First-principles data

## ClCu$_{2}$I in P-4m2, tetragonal
DFT (PBEsol) results
orientation-averaged linear thermal expansion coefficient α$_{L}$(300 K): 13.04 ppm/K
Grüneisen parameter at room temperature: 1.152
C$_{p}$ at room temperature: 97.48 J/(mol K)
entropy at 298.15 K: 171.80 J/(mol K)

## full-Heusler Ni$_{2}$SnTi, at p = 6 GPa
PET-OMAD-S (machine-learned potential) results
min. optical phonon freq. at Γ (imag. as negative): 134.0 cm⁻¹
orientation-averaged linear thermal expansion coefficient α$_{L}$(300 K): 15.77 ppm/K
Grüneisen parameter at room temperature: 3.009
C$_{p}$ at room temperature: 98.20 J/(mol K)
entropy at 298.15 K: 141.52 J/(mol K)
experiment: Ni2SnTi (cubic full Heusler, Fm-3m) at ambient pressure: linear thermal expansion coefficient 13.3 10⁻⁶/K (295 K, dilatometry)

## YAuSiH in P-3m1
PBEsol, harmonic results
upper bound over lower bound of the lowest phononic bandgap from DFT-PBEsol (taken as 1 without a gap): 1.07
ZPE (PBEsol): 64.3 meV per atom
S$_{vib}$ (298 K, PBEsol): 107.6 J/(mol K)

## AgScTe$_{6}$Ti$_{2}$ in P-31m, trigonal
PBEsol, quasi-harmonic to first order, at constant pressure results
molar heat capacity C$_{p}$ at room temperature using the PBEsol functional: 249 J/(mol K)

## chalcopyrite-type P$_{2}$SnZn
DFT (PBEsol) results
min. optical phonon freq. at Γ (imag. as negative): 78.82 cm⁻¹
orientation-averaged linear thermal expansion coefficient α$_{L}$(300 K): 5.166 ppm/K
Grüneisen parameter at room temperature: 0.678
C$_{p}$ at room temperature: 89.76 J/(mol K)
entropy at 298.15 K: 119.64 J/(mol K)
experiment: standard entropy 138.6 J/(mol K)

## Ca$_{2}$Cu$_{2}$PdZn$_{4}$ in C2/m, monoclinic
PET-OMat, quasi-harmonic to first order, at constant pressure (on a structure that the potential relaxed and DFT didn't) results
MLIP-predicted specific heat at constant pressure at room temperature: 224.1 J/(mol K)

## Cu$_{7}$S$_{8}$ in R-3m, rhombohedral
PET-MAD, harmonic (on a structure that the potential relaxed and DFT didn't) results
MLIP ratio of the top to the bottom of the first phonon gap (1 if gapless): 1.05
zero-point energy from a machine-learned potential: 37.1 meV per atom
vibrational contribution to the entropy at T = 298 K (ML potential): 492 J/(mol K)
harmonic heat capacity at 298 K by a learned potential: 339 J/(mol K)

## BaGaHSi in P3m1, trigonal
PET-OMAD-S (machine-learned potential) results
entropy at 298.15 K: 111.28 J/(mol K)

## CaF$_{6}$Rb$_{2}$V in Fm-3m, cubic
harmonic phonons (r2SCAN+U, with PBE+U's Born charges) results
high-to-low edge ratio of the lowest vibrational band gap in r2SCAN with a Hubbard U correction (1 if no gap exists): 1.14
E$_{ZPE}$ (r²SCAN+U): 39.3 meV per atom
S$_{vib}$ (298 K, r2SCAN+U): 311 J/(mol K)
C$_{V}$ at 298 K (harmonic, r²SCAN+U): 223 J/(mol K)
octahedral rotation mode frequency from r2SCAN+U (negative values denote imaginary modes): 56 cm⁻¹

## Al(OH)3 in R3c
PBEsol, harmonic results
upper bound over lower bound of the lowest phononic bandgap from DFT-PBEsol (taken as 1 without a gap): 1.11
ZPE (PBEsol): 179.2 meV per atom
S$_{vib}$ (298 K, PBEsol): 68.6 J/(mol K)
vibrational heat capacity at 298 K from PBEsol harmonic phonon calculations: 87.5 J/(mol K)
experiment: Al(OH)3 (gibbsite, P21/c): heat capacity 91.7 J/(mol K) (298 K); Al2O3(H2O)3 (P21/c): standard entropy 33.51 cal/(mol K) (298 K)

## Ni3Ga in Pm-3m
PBEsol+DMFT at 600 K with a fixed double counting, paramagnetic results
DMFT-calculated electronic gap of the paramagnet: 0.0 eV
DMFT mass enhancement: 1.7
DMFT electronic specific heat coefficient per formula unit: 22.6 mJ/(mol K²)
largest equal-time local moment ⟨m_z²⟩^(1/2) from dynamical mean-field theory (DMFT): 1.01 μB
maximum persistent local moment μ$_{loc}$ (one Cartesian component, paramagnetic DMFT): 0.2 μB
experiment: band gap 0 eV (Cu3Au type, a metal, no gap), Sommerfeld coefficient 24 mJ/(mol K²) (Cu3Au type)

## Be$_{3}$CaO$_{4}$ in Ama2, orthorhombic
a learned potential, harmonic, on a structure that the potential relaxed and DFT didn't results
MLIP ratio of the top to the bottom of the first phonon gap (1 if gapless): 1
zero-point energy from a machine-learned potential: 101.4 meV per atom
vibrational contribution to the entropy at T = 298 K (ML potential): 98.4 J/(mol K)

## Li$_{3}$TbTl$_{4}$ in Im-3m, cubic
PBEsol, quasi-harmonic to first order, at constant pressure, with the electrons' part, if any results
molar heat capacity C$_{p}$ at room temperature using the PBEsol functional: 199.2 J/(mol K)

## MoPZr in P-62m, hexagonal
PET-OMAD, quasi-harmonic to first order, at constant pressure (on a structure that the potential relaxed and DFT didn't) results
MLIP-predicted specific heat at constant pressure at room temperature: 67.8 J/(mol K)

## Br$_{3}$I$_{2}$Li$_{5}$ in I4/mmm, tetragonal
r2SCAN+D4, harmonic, at constant volume results
r2SCAN harmonic phonon heat capacity at 298 K: 238 J/(mol K)

## Ag in Fm-3m, cubic, at p = 6 GPa
DFT (PBEsol) results
orientation-averaged linear thermal expansion coefficient α$_{L}$(300 K): 12.56 ppm/K
Grüneisen parameter at room temperature: 2.300
C$_{p}$ at room temperature: 24.87 J/(mol K)
entropy at 298.15 K: 38.64 J/(mol K)
experiment: Ag (Fm-3m) at ambient pressure: linear thermal expansion coefficient 19.7 10⁻⁶/K, standard entropy 42.6 J/(mol K) (298.15 K, evaluated compilation); Ag (fcc, Fm-3m) at ambient pressure: Grüneisen parameter 2.4 (298 K, from expansion, compressibility and heat capacity), heat capacity 25.3 J/(mol K) (293 K)